Calculated properties

| Compound | Space group | Case | expt. | Functional | Remark | Result |
|---|---|---|---|---|---|---|
| Li₄TaNb₃O₁₂ | R3 | neutral O monovacancy, Wyckoff position 9b (0.01, 0.63, 0.22), in the O-rich limit | - | r²SCAN | - | ΔEf 6.37 eV |
| gamma-CuBr | F-43m | (331) surface | - | r2SCAN+rVV10 | may be polar | surface formation energy 0.25 J m⁻² |
| Fe(SeO₃)F | P2₁/c | - | - | r2SCAN+U | - | rms displacement of Fe along the a axis at 298 K 0.089 Å; rms displacement of Fe along the b axis at 298 K 0.082 Å; root-mean-square displacement of iron along the c axis at 298 K 0.075 Å; rms displacement of Se along the a axis at 298 K 0.084 Å; rms displacement of Se along the b axis at 298 K 0.094 Å; root-mean-square displacement of selenium along the c axis at 298 K 0.073 Å |
| Sr₂Au₂Ga | C2/m | - | - | r²SCAN | - | bare conduction-electron plasma energy Ep 2.97 eV; lowest bare plasma energy over all polarisations 2.26 eV; lowest plasmon frequency 8.56 eV; localised surface plasmon Q factor (−ε1/ε2) for 633 nm light 0.40; opaque-surface solar absorptance α_sol 41 %; luminous transmittance of a 10 nm thick film 37 % |
| Sr₃W₂O₉ | C2/c | Nb on the W site | - | r2SCAN with HSE06 band edges | further charges may be stable | no. of unpaired e⁻ (charge +2) 1; no. of unpaired e⁻ (charge 0) 1; no. of unpaired e⁻ (charge -1) 0.00 |
| Sc3AsTe3 | P63/m | - | - | r2SCAN+rVV10 | - | Sc RMS displacement per axis at 298 K 0.094 Å; As RMS displacement per axis at 298 K 0.085 Å; Te RMS displacement per axis at 298 K 0.096 Å |
| C₁₀H₄F₂ | P2₁/c | - | volume 11.49 Å³/atom (180 K, diffraction) | r2SCAN+rVV10 | - | atomic volume 10.7 Å³ per atom |
| ScHfPd₆ | P4/mmm | - | - | r²SCAN | metallic, and in good metals electrons carry most of the heat | bulk/shear modulus ratio 2.12; vl 5.03 km/s; S-wave velocity VS 2.70 km/s; average sound speed v_avg 3.02 km/s; Debye temperature 359 K; lower limit of lattice thermal conductivity 0.93 W/m-K |
| a-HfO₂ with a crystalline Mo₃ZrC₄ overlayer, interfacial oxygen 7 nm⁻² | - | - | - | r²SCAN | a learned potential made the glass; this method failed its lab check | gate electrode EWF 4.480 eV |
| Ca₂Ag₃AsO₆ | C2/m | - | - | r2SCAN + SOC | - | intrinsic Seebeck coefficient along the direction of highest electrical conductivity at 900 K -563 μV/K; undoped Seebeck coefficient along the second-best conducting direction at 900 K -369 μV/K; intrinsic thermopower along the third most conductive direction at 900 K -338 μV/K |
| RhIr₂Pd | R3̄m | - | - | r²SCAN | - | density of states at the Fermi level 1.24 per eV per atom |
| BiPdTeO₆ | P3̄1c | - | - | HSE | - | maximum magnitude of the atomic-sphere moment μ(Pd) 0.58 Bohr magnetons |
| BaHf(BO₃)₂ | R3̄c | self-trapped electron polaron | - | r²SCAN | - | self-trapping energy 0.84 eV; trap level below the conduction band edge 3.30 eV; strain energy of the distorted lattice 2.46 eV |
| PdCu₅Al₆ | Cmmm | - | - | r²SCAN | - | E_f -0.31 eV/atom |
| VPdAu2 | P21/m | - | - | r²SCAN | - | density of states at the Fermi level with spin-orbit coupling 0.51 per eV per atom |
| Cu₂SiS₃ | Cmc2₁ | T/K = 300 | - | r²SCAN | - | median mean free path (MFP) of heat-conducting phonons 210 nm; median vg of heat-carrying phonons 2.8 km/s; median τph (heat carriers) 70 ps |